Task: estimate the r2SCAN+D3(BJ) result for La5C in R-3m.
Answer: cell length a 3.700 angstrom, c 48.40 angstrom, D_calc 6.134 g/cc and average nearest-neighbour interatomic distance 3.096 angstrom

In the lab, WTe2 (Pmn21) shows a = 3.496, b = 6.282, c = 14.073 Å (orthorhombic Td, earlier experimental lattice parameter, on the paper's own axes).
Q: What does PBE+D3 give for tungsten telluride (WTe2) in Pmn2_1?
A: The cell length a is 3.484 angstrom, the b-axis lattice constant is 6.268 angstrom and the c is 13.612 angstrom.

Task: estimate the DFT-r2SCAN result for the Al_{Zn} defect (site 1 of 2) in HgZn3Te4 in Pmm2 (substitution level 1/12).
Answer: cell length a 4.386 angstrom, b-axis lattice constant 8.815 angstrom, c 6.307 angstrom, average distance from the dopant site to its 4 nearest neighbors 2.654 angstrom and lattice volume change on a per-atom basis 1.197 %

Task: estimate the DFT-HSE06 result for S substituting for Te in Ag2Al2Se3Te in C2 (1 in 4).
Answer: cell length a 12.59 angstrom, b-axis lattice constant 6.039 angstrom, c 6.100 angstrom, average distance from the dopant site to its 4 nearest neighbors 2.454 angstrom and lattice volume change on a per-atom basis -2.415 %

Experiment gives Ta5Ge3 (I4/mcm) a = 6.599, c = 12.01 Å (α).
Task: estimate the BEEF-vdW result for Ta5Ge3 in I4/mcm.
Answer: cell length a 6.668 angstrom and c 12.103 angstrom

In the lab, SmCrO3 (Pnma) shows a = 3.812 Å (perovskite, cubic or pseudocubic cell, on the paper's own axes).
Q: What does DFT-r2SCAN give for orthorhombic samarium orthochromite?
A: The cell length a is 5.527 angstrom, the b-axis lattice constant is 7.644 angstrom and the c is 5.350 angstrom.

Q: What does DFT-r2SCAN give for Ti5Mo3 in Pmm2?
A: The cell length a is 3.176 angstrom, the b-axis lattice constant is 6.354 angstrom, the c is 6.480 angstrom, the D_calc is 6.694 g/cc and the average nearest-neighbour interatomic distance is 2.696 angstrom.

Q: What does r2SCAN+D3(BJ) give for Hf2Pt2S3Se5 in P3m1?
A: The cell length a is 3.670 angstrom, the c is 23.02 angstrom, the D_calc is 7.657 g/cc, the average nearest-neighbour interatomic distance is 2.524 angstrom, the shortest Pt–neighbor distance in the first coordination shell is 2.427 angstrom and the maximum first-shell Pt–neighbour separation r_max is 2.501 angstrom.